Simulation summary

alpha-germanium(II) selenide (-0.5% biaxial strain in the (001) plane) was studied in rVV10 (remark: without LO-TO splitting), where its highest-frequency Γ mode without LO–TO splitting equals 211 cm^-1. Measurements on unstrained GeSe (gamma, hexagonal layered, P63mc) find a highest zone-centre phonon of 269 cm⁻¹ (Raman spectroscopy).

Within r2SCAN+rVV10, Bi$_4$In$_4$Ba$_3$ (Immm) is found to have a cell volume per atom of 35 Å^3/atom.

Within r2SCAN with HSE06 band edges, interstitial Li in YF3 (P63/m) (remark: further charges may be stable) is found to have an unpaired-spin count for q = +1 of 0.00 and an unpaired-spin count for q = 0 of 1.

Si substituting for Ge (site 2 of 5) in Sn2Ge5 (P-1) (1 in 20) was studied in r²SCAN, where its a equals 4.175 Å, its length of lattice vector b equals 5.939 Å, its cell parameter along the c axis equals 15.10 Å, its mean dopant-site bond length (CN = 4) equals 2.446 Å and its atomic volume change ΔΩ/Ω$_0$ equals -0.551 %.

V$_3$Si$_2$ (P4/mbm) was studied in r2SCAN + SOC, where its net spin magnetization equals 0.14 T.

Within r²SCAN, AlMn$_5$B$_4$ (Pmmm) is found to have an E$_{form}$ of -0.4 eV/atom.

AlInSe$_3$ (Cmc2$_1$) (+1.5% biaxial strain in the (010) plane) was studied in r2SCAN+rVV10, where its computed bandgap energy equals 1.5 eV.

PuSc$_2$K$_3$S$_6$ (C2/m) was studied in r²SCAN, where its n-type DOS effective mass equals 20 mₑ, its electron effective density of states (Nc) at 300 K equals 2.2e+21 per cm³, its spacing of the two lowest conduction bands in the spin channel of the CBM equals 0.11 eV, its density-of-states mass m$_d$* for holes equals 18 mₑ, its effective density of states for holes at T = 300 K equals 1.9e+21 per cm³ and its energy separation to the next valence band of the same spin equals 0.00 eV.

Within r²SCAN, BaGe$_3$O$_4$ (P$\bar{6}$2c) is found to have a cell volume per atom of 17 Å^3/atom.

TlPt(SO4)2 (C2/m) was studied in r²SCAN, where its V$_{zz}$ at the Tl nucleus equals -7.85 ×10²¹ V/m², its electric field gradient asymmetry η at the thallium nucleus equals 0.25, its V$_{zz}$ at the S nucleus equals -3.64 ×10²¹ V/m², its electric field gradient asymmetry η at the sulfur nucleus equals 0.38, its S quadrupolar coupling constant C$_Q$ (absolute value) equals 6.12 MHz and its highest ν$_{NQR}$(S) equals 3.13 MHz.

Within r2SCAN+rVV10 with HSE06 band edges, the NaN$_3$(01$\bar{1}$2)/LuNbO$_4$(010) heterointerface is found to have a valence band offset of the film with respect to the substrate of 1.39 eV and a conduction band offset of the film with respect to the substrate of 1.43 eV.

Hf$_6$CsO$_{11}$N (C2/c) was studied in r²SCAN, where its incompressibility equals 44 GPa.

a (101)-oriented BeZnTe$_2$ surface (I$\bar{4}$2d) (top layer half a layer of Te, then Zn, from the bulk band edges) was studied in HSE, where its surface electron affinity (EA) equals 3.3 eV.

Within GGA-PBEsol, AlGa$_2$As$_3$ (Cm) is found to have a harmonic average of the effective mass of holes over crystal directions of 0.139 mₑ and a relative energy taking the Cmc21 atomic ordering with 33% unlike-species pairs as zero of 0.586 meV/atom.

Within r²SCAN, PbCuSm (P6$_3$/mmc) is found to have a resistivity–mean free path product along the worst axis of 50.8 ×10⁻¹⁶ Ω m².

In$_2$Zn$_2$Au$_4$Ba$_3$ (P$\bar{3}$m1) was studied in r²SCAN, where its mean Bader basin volume V$_{Bader}$ of Ba equals 28.0 Å³, its mean Bader basin volume V$_{Bader}$ of Au equals 33.7 Å³, its mean Bader basin volume V$_{Bader}$ of Zn equals 22.3 Å³ and its mean Bader basin volume V$_{Bader}$ of In equals 25.3 Å³.

ZnAg$_3$La (I4mm) was studied in r²SCAN, where its L* (CIELAB colour) equals 84, its a* value equals 6, its color parameter b* equals 4 and its CIE 1976 a,b chroma equals 7.

Within r2SCAN+rVV10, the (101) surface of Ag2CdSiTe2Se2 (Fmm2) (ending in Se over CdSi and, on the other side, ending in 2 Te over Se) is found to have a mean specific surface energy of 0.45 J m⁻² and a tensile surface stress averaged over both faces and all in-plane directions of 0.0 N/m.

BaIrAsF (P4/nmm) was studied in r²SCAN, where its spectral width of the indefinite-permittivity range equals 0.49 eV and its interband ε$_2$ averaged over 800–2500 nm equals 4.2.

Within r²SCAN, Ni$_4$PdMn$_3$ (Pmm2) (remark: not the ground state; doubtful) is found to have a cell volume per atom of 13 Å^3/atom.

elpasolite ErNaCs$_2$Br$_6$ was studied in HSE (remark: 4f levels left out), where its computed minimum direct energy gap equals 5.63 eV.

Within r2SCAN+rVV10, strontium phosphinate (C2/c) is found to have an rms vibrational amplitude of strontium along a single axis at T = 298 K of 0.119 Å, an rms vibrational amplitude of hydrogen along a single axis at T = 298 K of 0.193 Å, an rms vibrational amplitude of phosphorus along a single axis at T = 298 K of 0.122 Å and an rms vibrational amplitude of oxygen along a single axis at T = 298 K of 0.137 Å.

MoNaRb$_2$F$_6$ (Fm$\bar{3}$m) was studied in r2SCAN+U, where its B/G equals 1.80, its speed of longitudinal sound waves equals 4.37 km/s, its shear wave velocity equals 2.47 km/s, its average elastic wave velocity v$_m$ equals 2.74 km/s, its Θ$_D$ equals 324 K and its κ$_L$,min equals 0.82 W/m-K.

Within r2SCAN+rVV10, the Al(110)–1L-Bi$_2$Se$_3$ interface (remark: the sheet didn't stay whole) is found to have an unrelaxed work of separation W$_{sep}$ of 1.625 J m⁻², an equilibrium interlayer distance d$_{eq}$ of 2.193 Å, a WF of the contact of 4.128 eV and a sheet-induced vacuum level shift of 0.646 eV.